cubic Na3SbSe4 (I-43m)
functional: GGA-PBEsol
volume: 25 Å³/atom
measured: volume = 26.38 Å³/atom (diffraction)

Ti2CoGa8 (P4/mmm, No. 123)
functional: r²SCAN
volume: 15 Å³/atom